ilmenite-type magnesium metagermanate | a learned potential, quasi-harmonic to first order, on a structure that the potential relaxed and DFT didn't | MLIP-predicted CLTE at room temperature, averaged over the three axes: 6.8 ×10⁻⁶ K⁻¹ | mean α_L (ML potential, 300–1000 K): 8.7 ×10⁻⁶ K⁻¹ | mean Grüneisen constant at room temperature using a machine-learned force field: 1.28 | (∂P/∂T)_V at room temperature from a machine-learned interatomic potential: 3.82 MPa/K | MLIP-predicted coefficient of thermal expansion α_a at room temperature: 6.0 ×10⁻⁶ K⁻¹ | MLIP-predicted axial thermal expansion coefficient α_b at room temperature: 6.0 ×10⁻⁶ K⁻¹; vs experiment: linear thermal expansion coefficient = 7.77 10⁻⁶/K (333 K, X-ray powder diffraction), linear thermal expansion coefficient = 6.84 10⁻⁶/K (in the basal plane, 315 K, X-ray powder diffraction)